Simulation summary

- Rb2NpZrO6 (space group Fm-3m): r2SCAN meta-GGA energy above the hull (EAH) 43 meV atom⁻¹, cohesive energy E$_c$ 5.83 eV per atom, crystal density 6.64 g/cm³, E$_{form}$ (SOC) -3.004 eV per atom
- SrCuMg$_{30}$O$_{32}$ (space group P4/mmm, #123): HSE06 hybrid DFT magnitude of the largest Cu magnetic moment within atomic spheres 0.74 μB
- Sr2RhPtSn4 (space group Amm2): r2SCAN meta-GGA real part of the relative permittivity at 633 nm 2.0, absorptive part ε$_2$ of the complex permittivity for 633 nm light 12
- Hf$_2$FeP (space group P2$_1$/m, #11): r2SCAN meta-GGA V$_{zz}$(Fe) 5.99 ×10²¹ V/m², asymmetry parameter η of the Fe EFG tensor 0.70, V$_{zz}$(P) -1.09 ×10²¹ V/m², asymmetry parameter η of the P EFG tensor 0.75
- Sc3AlO6 (space group Cmc21): r2SCAN meta-GGA m*$_{DOS}$ (electrons) 8.6 m_e, effective density of states at the conduction band edge at 300 K 6.3e+20 cm⁻³, spacing of the two lowest CBs 0.00 eV, hole effective mass m$_h$* 2.4 m_e, m$_h$* (DOS) 6.2 m_e, effective density of states in the valence band at 300 K 3.9e+20 cm⁻³
- Hf$_2$ZrNi$_4$Bi$_4$ (space group I$\bar{4}$2m, #121): r2SCAN meta-GGA volume per atom 21.2 Å³ per atom
- rhombohedral Sr$_3$P$_2$O$_8$(01$\bar{1}$2) on a cubic SrO(100) substrate: r2SCAN+rVV10 separation work 0.717 J m⁻², minimum atom–atom distance between film and substrate 2.43 angstrom, interfacial dipole 0.372 eV
- amorphous Si56La35Sr9 oxide: r2SCAN+rVV10 (remark: a learned potential made the glass) Cahill-Pohl minimum thermal conductivity at 300 K 0.85 W m-1 K-1, Cahill-Pohl lower limit to the thermal conductivity at high T 0.94 W m-1 K-1, speed of sound (longitudinal) 4.86 km s⁻¹, transverse sound velocity v$_t$ 2.53 km s⁻¹
- Sr2Pd6CuGe (space group C2/m): r2SCAN meta-GGA occupation n_4p per Ge atom 2.8, occupied Ge 4p band center relative to the Fermi level -3.56 eV
- SrSiF (space group R-3m), at 600 K: r2SCAN meta-GGA frequency below which phonons contribute 50% of κ$_L$ in 100 nm grains 85 cm^-1, frequency below which phonons contribute 90% of κ$_L$ in 100 nm grains 196 cm^-1
- Sr$_2$RhAu (space group Amm2, #38): r2SCAN meta-GGA nearest-neighbour Rh–Au distance 2.71 angstrom, nearest-neighbour Sr–Rh distance 3.19 angstrom, nearest-neighbour Sr–Au distance 3.20 angstrom
- FeTe$_2$O$_5$Br (space group P2$_1$/c, #14): r2SCAN+rVV10 volume per atom 16.6 Å³ per atom [measured: volume = 16.67 Å³/atom (291 K, diffraction)]